Simulation summary

r²SCAN+U gives orthorhombic AgCuNi2F8 (Cmmm) an energy above hull of 45 meV/atom, a states at Fermi level of 0.34 per eV per atom, an unenhanced Sommerfeld coefficient of 9.5 mJ/(mol K²) and a density of 5.07 g/cm³.
r2SCAN predicts that tetragonal HfPt5Al (P4/mmm) has an energy above hull of 16 meV/atom, a cohesive energy of 6.51 eV/atom, a states at Fermi level of 0.29 per eV per atom, an unenhanced Sommerfeld coefficient of 4.76 mJ/(mol K²), a density of 17.37 g/cm³ and a formation energy with spin-orbit coupling of -0.990 eV/atom.
r2SCAN predicts that VPd6Cu5 (Cmmm) has an energy above hull of 0.0 meV/atom, a cohesive energy of 4.23 eV/atom, a states at Fermi level of 0.46 per eV per atom, an unenhanced Sommerfeld coefficient of 13.1 mJ/(mol K²) and a density of 10.38 g/cm³.
r2SCAN predicts that tetragonal MgTiZn (P4/nmm) has an energy above hull of 61 meV/atom, a cohesive energy of 2.74 eV/atom, a states at Fermi level of 0.64 per eV per atom, an unenhanced Sommerfeld coefficient of 4.53 mJ/(mol K²) and a density of 4.30 g/cm³.
r2SCAN gives tetragonal Ca2Ir4GaP3 (P-4m2) an energy above hull of 67 meV/atom, a cohesive energy of 5.45 eV/atom, a states at Fermi level of 0.27 per eV per atom, an unenhanced Sommerfeld coefficient of 6.5 mJ/(mol K²), a density of 10.27 g/cm³ and a formation energy with spin-orbit coupling of -0.864 eV/atom.
r2SCAN predicts that tetragonal SrRuIrP2 (I-4m2) has an energy above hull of 17 meV/atom, a cohesive energy of 5.42 eV/atom, a states at Fermi level of 0.30 per eV per atom, an unenhanced Sommerfeld coefficient of 3.50 mJ/(mol K²), a density of 7.87 g/cm³ and a formation energy with spin-orbit coupling of -1.013 eV/atom.
r2SCAN gives trigonal LaScNi2Sn2 (P-3m1) an energy above hull of 0.0 meV/atom, a cohesive energy of 4.66 eV/atom, a states at Fermi level of 0.41 per eV per atom, an unenhanced Sommerfeld coefficient of 5.76 mJ/(mol K²), a density of 7.12 g/cm³ and a formation energy with spin-orbit coupling of -0.697 eV/atom.
r2SCAN predicts that NpBe13 (Fm-3c) has an energy above hull of 0.0 meV/atom, a cohesive energy of 3.99 eV/atom, a states at Fermi level of 0.17 per eV per atom, an unenhanced Sommerfeld coefficient of 5.7 mJ/(mol K²), a density of 4.38 g/cm³ and a formation energy with spin-orbit coupling of -0.146 eV/atom. When it is measured, the Sommerfeld coefficient is 900 mJ/(mol K²) (roughly, the value for 0 K, by heat capacity, on a single crystal) and the density is 4.347 g/cm³ (X-ray density).
r2SCAN gives tetragonal Ca2MnPt3Ge4 (P-4m2) an energy above hull of 20 meV/atom, a cohesive energy of 4.76 eV/atom, a states at Fermi level of 0.42 per eV per atom, an unenhanced Sommerfeld coefficient of 9.8 mJ/(mol K²), a density of 8.93 g/cm³ and a formation energy with spin-orbit coupling of -0.750 eV/atom.
r2SCAN gives tetragonal Pd8Sb (I4/mmm) an energy above hull of 1 meV/atom, a cohesive energy of 4.14 eV/atom, a states at Fermi level of 0.99 per eV per atom, an unenhanced Sommerfeld coefficient of 20.88 mJ/(mol K²), a density of 11.65 g/cm³ and a formation energy with spin-orbit coupling of -0.209 eV/atom.
r2SCAN predicts that cubic Co3SnN (Fd-3m) has an energy above hull of 42 meV/atom, a cohesive energy of 4.41 eV/atom, a states at Fermi level of 0.38 per eV per atom, an unenhanced Sommerfeld coefficient of 4.45 mJ/(mol K²), a density of 8.31 g/cm³ and a formation energy with spin-orbit coupling of 0.039 eV/atom.
r2SCAN predicts that monoclinic Y3Cu2Sn4 (C2/m) has an energy above hull of 92 meV/atom, a cohesive energy of 4.26 eV/atom, a states at Fermi level of 0.39 per eV per atom, an unenhanced Sommerfeld coefficient of 8.19 mJ/(mol K²), a density of 6.76 g/cm³ and a formation energy with spin-orbit coupling of -0.576 eV/atom.
r2SCAN gives tetragonal Ti8GaC4 (I4/m) an energy above hull of 54 meV/atom, a cohesive energy of 6.20 eV/atom, a states at Fermi level of 0.59 per eV per atom, an unenhanced Sommerfeld coefficient of 17.9 mJ/(mol K²) and a density of 4.80 g/cm³.
r2SCAN gives cubic Ag2AuIn (F-43m) an energy above hull of 36 meV/atom, a cohesive energy of 3.00 eV/atom, a states at Fermi level of 0.26 per eV per atom, an unenhanced Sommerfeld coefficient of 2.44 mJ/(mol K²), a density of 11.91 g/cm³ and a formation energy with spin-orbit coupling of -0.113 eV/atom.
r2SCAN predicts that orthorhombic TbRuSi (Pnma) has an energy above hull of 17 meV/atom, a states at Fermi level of 0.74 per eV per atom, an unenhanced Sommerfeld coefficient of 5.22 mJ/(mol K²) and a density of 8.92 g/cm³.
r2SCAN gives MgPdZn (Imma) an energy above hull of 11 meV/atom, a cohesive energy of 2.96 eV/atom, a states at Fermi level of 0.32 per eV per atom, an unenhanced Sommerfeld coefficient of 2.25 mJ/(mol K²) and a density of 6.74 g/cm³.